Simulation summary

According to r²SCAN, Rh4Sn7 (I4mm, no. 107) has a r.m.s. velocity on the Fermi surface of 5.27 10⁵ m/s.
According to GGA-PBE, Pt (Fm-3m, no. 225) (-1.2% biaxial strain in the (001) plane) has a D(E) averaged from about 0.2 eV below to about 0.2 eV above EF of 1.842 states/eV per atom, an avg. Fermi velocity vF of 4.157 10⁵ m/s, a ΔE vs. the undeformed cell of 3.534 meV/atom and an average of the two in-plane principal stresses (tension taken as positive) of -3.300 GPa.
According to r²SCAN+rVV10, KMn4Sb3 (P4/mmm, no. 123) has a density of 4.98 g/cm³, an E_compound − E_competing phases of 22 meV/atom and a crystal binding energy relative to isolated atoms of 3.20 eV atom⁻¹.
At the GGA-PBE level, BAlP2 (P3m1) shows an atomic volume of 16.2 Å^3/atom.
At the r²SCAN+rVV10 level, ScOI (Pmmn, no. 59) shows a calculated min. direct gap of 2.49 eV.
According to PET-OMAD-S+D3(BJ) (machine-learned potential), β-Si3N4 (P6_3/m, no. 176) (+0.75% uniaxial strain along [0001]) has an atomic volume of 10.4 Å^3/atom. In the lab, unstrained Si3N4 (P63/m) shows a volume of 10.39 Å³/atom (200 K, diffraction).
According to r²SCAN+U, NaFeBO3 (P6_3/m, no. 176) has an atomic volume of 11.7 Å^3/atom.
At the PET-OMat-S (machine-learned potential) level, CoNiCu2 (P4mm, no. 99) shows a GH of 69.65 GPa, an isotropic Young's modulus in the Voigt–Reuss–Hill (VRH) scheme of 183.4 GPa, a second-order elastic constant C11 of 289.2 GPa, a second-order elastic constant C12 of 75.62 GPa, a second-order elastic constant C13 of 138.5 GPa and a second-order elastic constant C33 of 215.3 GPa.
According to r²SCAN, TiMoGe2 (P4mm, no. 99) has a formation energy from the elements of -0.28 eV atom⁻¹.
According to r²SCAN, RbZn2Cl5 (P31m, no. 157) has an atomic volume of 27.5 Å^3/atom.
According to r²SCAN+rVV10, Cs2Se (Pnma, no. 62) (remark: without LO-TO splitting) has a maximum zone-center phonon frequency (no LO-TO splitting) of 118 cm⁻¹.
At the PET-OMat-S+D3(BJ) (machine-learned potential) level, B2NP (Cm, no. 8) (+1.5% uniaxial strain along [010]) shows an atomic volume of 9.6 Å^3/atom.
According to r²SCAN, LuCuAl2 (Cmcm, no. 63) has a density of 7.08 g/cm³, a crystal binding energy relative to isolated atoms of 4.33 eV atom⁻¹ and an electronic DOS g(EF) of 0.309 per eV per atom.
At the r²SCAN level, GaAsP2O8 (P1, no. 1) shows a density of 3.35 g/cm³, an E_compound − E_competing phases of 33 meV/atom and a crystal binding energy relative to isolated atoms of 4.99 eV atom⁻¹.
According to r²SCAN, EuCo2P2 (I4/mmm, no. 139) has a magnetic moment of 1.62 μ_B/atom.
At the GGA-PBEsol level, NaIn2AlF6 (Fm-3m, no. 225) shows a calculated E_gap of 3.15 eV.
At the DFT-LDA level, delafossite CuScO2 (R-3m) shows an atomic volume of 12.1 Å^3/atom. Experimentally, it has a volume of 12.75 Å³/atom (diffraction).
At the r²SCAN+U level, CaLuCuFeO5 (Pmmm, no. 47) shows a maximum magnetic moment on an individual atom of 3.59 μB, a saturation magnetic polarisation Js of 0.00 T and a min(E_non-FM) − EFM of -74 meV per magnetic atom.
At the r²SCAN level, Zr3B2 (P6_3/mmc, no. 194) shows a calculated E_gap of 0.00 eV.
At the GGA-PBEsol level, TaAl2 (P6/mmm, no. 191) shows a bulk modulus K of 146 GPa.
At the GGA-PBEsol level, ZrNiPt2 (P4/mmm, no. 123) shows a magnetic moment of 0.00 μ_B/atom.
According to r²SCAN, Lu5Bi3 (P6_3/mcm, no. 193) has a density of 11.60 g/cm³, an E_compound − E_competing phases of 50 meV/atom, a crystal binding energy relative to isolated atoms of 4.20 eV atom⁻¹ and an electronic DOS g(EF) of 0.65 per eV per atom.
According to HSE, FeVO3(OH) (Cc) has a maximum magnetic moment on an individual atom of 3.94 μB and a saturation magnetic polarisation Js of 0.00 T.
At the PBE+D3(BJ) level, a 2D sheet of NbWS2Se2 (Cm, no. 8) (1 layer) shows a D(E) averaged from about 0.2 eV below to about 0.2 eV above EF of 0.552 states/eV per atom.
At the r²SCAN level, LiGaSiO4 (Fdd2, no. 43) shows an atomic volume of 13.0 Å^3/atom. Experimentally, LiGaSiO4 (R3) has a volume of 11.64 Å³/atom (diffraction).
According to r²SCAN+rVV10, Cd2SeCl2 (P3m1, no. 156) has a conduction-band density of states effective mass of 0.24 m₀, a m*e along the lightest axis of 0.24 m₀, an effective electron mass mn* in the direction of largest mass of 0.29 m₀, a splitting between the lowest and next conduction bands at the conduction band minimum of 2.77 eV, a valence-band DOS effective mass of 4.19 m₀ and a minimum eigenvalue of the hole effective-mass tensor of 1.02 m₀.
According to revPBE+D3(BJ), BeHgS2 (P-4m2, no. 115) has a hole effective mass mh* harmonically averaged over directions of 0.339 m₀.
At the r²SCAN level, ZnH2C4O6 (C2, no. 5) (element: C) shows an average screening contribution to the C 1s shift of 1.99 eV.
At the GGA-PBE level, MgS (F-43m, no. 216) shows a density of 2.03 g/cm³, an E_compound − E_competing phases of 14 meV/atom and a crystal binding energy relative to isolated atoms of 3.71 eV atom⁻¹. In the lab, MgS (Fm-3m) shows a cohesive energy of 739 kJ/mol, or 3.83 eV per atom (heats of formation). In the lab, MgS (cubic, Fm-3m) shows a density of 2.68 g/cm³ (298 K).
At the r²SCAN level, Sr2Ti3O8 (C2/m, no. 12) shows a static k value of 85.9.
According to r²SCAN, Fe2BeSi (P4/mmm, no. 123) has an atomic volume of 9.9 Å^3/atom.
According to HSE, ThPN3 (Pm-3m, no. 221) has an atomic volume of 9.8 Å^3/atom.